1. Ti2RuGa2 (P4/mbm): r²SCAN bulk modulus 162 GPa
2. filled skutterudite Ru4LaP12: r²SCAN bulk modulus 173 GPa; vs lab value: bulk modulus 172 GPa (filled skutterudite)
3. TaHfB3 (Cmcm): r²SCAN bulk modulus 277 GPa
4. Mg3Sn (Pm-3m): r²SCAN bulk modulus 48 GPa
5. WTiTaSi6 (Fmm2): PET-MAD-S 1.6 (machine-learned potential) bulk modulus 159 GPa
6. Ga2Au2Pd3 (C2/m): r²SCAN bulk modulus 129 GPa
7. Ba4LaSbSe4 (I4/m): r²SCAN+rVV10 bulk modulus 42 GPa
8. VRhSe4 (Cm): r²SCAN+rVV10 bulk modulus 45 GPa
9. Al2YSc2N5 (R-3m): PET-MAD-S 1.6 (machine-learned potential) bulk modulus 203 GPa
10. Ga2AgNaO4 (I-4): r²SCAN bulk modulus 96 GPa
11. YGeSi (Cmcm): PBEsol bulk modulus 84 GPa
12. AuNbZr (P4/nmm): r²SCAN bulk modulus 149 GPa
13. ScAuSe2 (R-3m): r²SCAN bulk modulus 58 GPa
14. CuRu3Zr4 (Pmmm): r²SCAN bulk modulus 173 GPa
15. Ga2Mn4CN (P-3m1): r²SCAN bulk modulus 122 GPa
16. C15H26O3S (P1): r²SCAN+rVV10 bulk modulus 12 GPa
17. CdHg3S4 (I-42m): r²SCAN+rVV10 bulk modulus 62 GPa
18. RhTiBaP2 (I-4m2): r²SCAN bulk modulus 80 GPa
19. titanium(III) oxychloride (Pmmn): optB86b-vdW bulk modulus 41 GPa; vs lab value: bulk modulus 31 GPa (orthorhombic layered oxyhalide, ambient-pressure phase, 300 K, synchrotron x-ray powder diffraction)
20. alpha-tin (Fd-3m): rev-vdW-DF2 bulk modulus 38 GPa; vs lab value: bulk modulus 42.5 GPa (semiconducting form)
21. vanadia (P4/nmm): r²SCAN+U+rVV10 bulk modulus 63 GPa; vs lab value: V2O5 (Pmmn): bulk modulus 50 GPa
22. Co5Fe4 (I4/mmm): r²SCAN bulk modulus 194 GPa
23. AlFeLa2 (Cm): r²SCAN bulk modulus 29 GPa
24. CuSrBaGe (R3m): r²SCAN+rVV10 bulk modulus 20 GPa
25. Ti3AgS6 (P-31c): r²SCAN bulk modulus 53 GPa
26. HfLi2Sr2Se5 (C2/m): PET-MAD-S 1.6 (machine-learned potential) bulk modulus 41 GPa
27. Ba3CrO6 (Cmc21): r²SCAN+U bulk modulus 37 GPa
28. Fe3Mo4 (P6/mmm): r²SCAN bulk modulus 218 GPa
29. ZnCuMn3Hf (R3m): PBEsol bulk modulus 200 GPa
30. GaRuCo2C (P4/mmm): r²SCAN bulk modulus 226 GPa
31. TaZr2UC4 (R3m): r²SCAN bulk modulus 227 GPa
32. potassium beryllium fluoroborate (R-3c): r²SCAN bulk modulus 54 GPa; vs lab value: bulk modulus 31 GPa (synchrotron powder XRD to 10.2 GPa)